Experimental results

- C5H12O8N8 (I-4, 66 atoms per cell, 293 K, diffraction): unit cell volume (measured) 589.8 Å³